DFT results

PET-OMat-S (machine-learned potential) predicts that Fe₄Co₈Si₃Ge (space group P4/mmm, #123) (remark: doubtful: it relaxed to a cell whose proportions differ from the given one's by over 8%) has a volume of 11.2 Å³/atom.
GFN1-xTB (tight binding) gives 4H-silver (uniaxial strain ε = -1% along [112̄0]) a volume of 18.9 Å³/atom. In the lab, unstrained Ag (P63/mmc) shows a volume of 18.04 Å³/atom (diffraction).